| crystal | symmetry | case | method | remark | result | experiment |
|---|---|---|---|---|---|---|
| HfN(100)/ML GeS contact | - | - | r²SCAN+rVV10 | the sheet didn't stay whole | ideal work of separation (unrelaxed) 1.97 J m-2; vertical distance between the monolayer and the surface 2.79 Å; contact work function 2.28 eV; vacuum level change (sheet-covered minus bare surface) 1.61 eV | - |
| cotunnite-type lead bromide | - | - | r²SCAN+rVV10 | - | E_hull 0.0 meV atom⁻¹; atomisation energy per atom 3.08 eV atom⁻¹; crystallographic density Dx 6.73 g/cm³; formation enthalpy with spin-orbit coupling -0.957 eV atom⁻¹ | cohesive energy 166.3 kcal/mol, density 6.66 g/cm³ (298 K), formation enthalpy -278.7 kJ/mol (standard enthalpy quoted from a thermochemical table) |
| amorphous Y0.9Ca0.1O1.45 on GaN | - | - | r²SCAN with hybrid band edges | a learned potential made the glass | hole tunneling barrier 0.98 eV | - |
| LiPd7As2 | I4/mmm | - | DFT (r2SCAN) | - | shear modulus 45 GPa; E 121 GPa | - |
| monoclinic C10H18N2NiO8 | P2_1/c, monoclinic | - | r²SCAN+rVV10 | - | total magnetic moment per atom 0.05 Bohr magnetons per atom | - |
| Sc2S2Te | Immm | +1.5% biaxial strain in the (001) plane | GW (G0W0@r²SCAN) | - | computed energy gap 2.22 eV | - |
| orthorhombic BaSn4Te5 | Immm, orthorhombic | - | r²SCAN+rVV10 | - | band-gap shift per unit pressure -69.6 meV/GPa; computed volume deformation potential of the band gap aV 2.92 eV; computed volume deformation potential of the minimum direct band gap 2.99 eV; bulk modulus (K) 41.9 GPa | - |
| tetragonal MgHfIr2 | P4/mmm, tetragonal | - | DFT (r2SCAN) | - | ΔHf -0.87 eV atom⁻¹ | - |